{"compound": "Lu3AlO6", "space_group": "R-3", "method": "r2SCAN meta-GGA", "volume [Å3/atom]": 12}
{"compound": "zinc-blende aluminium arsenide", "space_group": "F-43m", "method": "DFT (PBEsol)", "volume [Å3/atom]": 23, "experiment": "volume 22.67 Å³/atom (diffraction)"}
{"compound": "tetragonal Ca4AsSbO", "space_group": "I4mm", "method": "PET-OMat-S+D3(BJ) (machine-learned potential)", "volume [Å3/atom]": 24}
{"compound": "TaTiMo10", "space_group": "P-1", "method": "r2SCAN meta-GGA", "volume [Å3/atom]": 16}
{"compound": "tetragonal InBi (indium monobismuthide)", "space_group": "P4/nmm", "method": "r2SCAN meta-GGA", "remark": "doubtful: it relaxed to a cell whose proportions differ from the given one's by over 8%", "volume [Å3/atom]": 32, "experiment": "volume 29.88 Å³/atom (diffraction)"}
{"compound": "tetragonal ScGaMoO6", "space_group": "P4_2nm", "method": "r2SCAN meta-GGA", "volume [Å3/atom]": 11}
{"compound": "orthorhombic Pt6Cu5Sn", "space_group": "Cmmm", "method": "r2SCAN meta-GGA", "volume [Å3/atom]": 14}
{"compound": "tetragonal ZrPdPt2", "space_group": "P4/mmm", "method": "r2SCAN meta-GGA", "volume [Å3/atom]": 16}
{"compound": "trigonal ZnTiN2 (zinc titanium nitride)", "space_group": "P3m1", "method": "PET-OMat-S+D3(BJ) (machine-learned potential)", "volume [Å3/atom]": 11}
{"compound": "In4GaPAs4", "space_group": "Imm2", "method": "r2SCAN meta-GGA", "volume [Å3/atom]": 27}
{"compound": "Ni2SnGe3", "space_group": "Pn-3m", "method": "HSE06 hybrid DFT", "volume [Å3/atom]": 16}
{"compound": "CaRhO", "space_group": "P42/mmc", "method": "r2SCAN meta-GGA", "volume [Å3/atom]": 16}
{"compound": "orthorhombic IrRu5", "space_group": "Cmmm", "system": "-3% biaxial strain in the (001) plane", "method": "DFT (PBEsol)", "volume [Å3/atom]": 13}
{"compound": "tetragonal LaScCu2", "space_group": "P4/mmm", "method": "r2SCAN meta-GGA", "volume [Å3/atom]": 20}
{"compound": "FeNi5As", "space_group": "P4/mmm", "method": "DFT-LDA", "volume [Å3/atom]": 11}
{"compound": "cubic WMo", "space_group": "Fd-3m", "method": "EAM (force field)", "volume [Å3/atom]": 16}
{"compound": "monoclinic Ag2SiF7", "space_group": "C2/c", "method": "r²SCAN+rVV10", "volume [Å3/atom]": 12}
{"compound": "cubic ThAg2Cd", "space_group": "Fm-3m", "method": "revTPSS", "volume [Å3/atom]": 22}
{"compound": "TlS2Cl4", "space_group": "P1", "method": "r²SCAN+rVV10", "volume [Å3/atom]": 29}
{"compound": "rhombohedral Nb2Fe3Mo", "space_group": "R-3m", "method": "HSE06 hybrid DFT", "volume [Å3/atom]": 13}
{"compound": "orthorhombic LiCaCl3", "space_group": "Cmc2_1", "method": "PET-MAD-S 1.6+D3(BJ) (machine-learned potential)", "volume [Å3/atom]": 22}
{"compound": "Mg2Cu6Ga5", "space_group": "Pm-3", "method": "r2SCAN meta-GGA", "volume [Å3/atom]": 14}
{"compound": "monoclinic RhCuZn4", "space_group": "C2/m", "method": "PET-OMAD-S (machine-learned potential)", "volume [Å3/atom]": 13}
{"compound": "orthorhombic Ti3ZnB4", "space_group": "Pmmm", "method": "DFT (PBEsol)", "volume [Å3/atom]": 10}
{"compound": "orthorhombic ZrIrCu", "space_group": "Cmcm", "system": "at 20 GPa", "method": "HSE06 hybrid DFT", "volume [Å3/atom]": 15}
{"compound": "hexagonal HfNi6Sn", "space_group": "P-6m2", "method": "MACE-MPA-0 (machine-learned potential)", "volume [Å3/atom]": 13}
{"compound": "orthorhombic BaS3 (barium trisulfide)", "space_group": "Aea2", "method": "DFT (PBEsol)", "volume [Å3/atom]": 27, "experiment": "BaS3 (P21212): volume 24.16 Å³/atom (diffraction)"}
{"compound": "BaZrS3", "space_group": "C2/m", "method": "r2SCAN meta-GGA", "volume [Å3/atom]": 26}
{"compound": "monoclinic Ca4TeSF4", "space_group": "C2/m", "method": "DFT-LDA", "volume [Å3/atom]": 18}
{"compound": "trigonal Ni2AgSn2", "space_group": "P3m1", "method": "r2SCAN meta-GGA", "volume [Å3/atom]": 17}
{"compound": "tetragonal Ti3TaIn2", "space_group": "P4/mmm", "system": "at 10 GPa", "method": "HSE06 hybrid DFT", "volume [Å3/atom]": 17}
{"compound": "tetragonal Fr2CaAt4", "space_group": "I4/mmm", "method": "r²SCAN+rVV10", "volume [Å3/atom]": 55}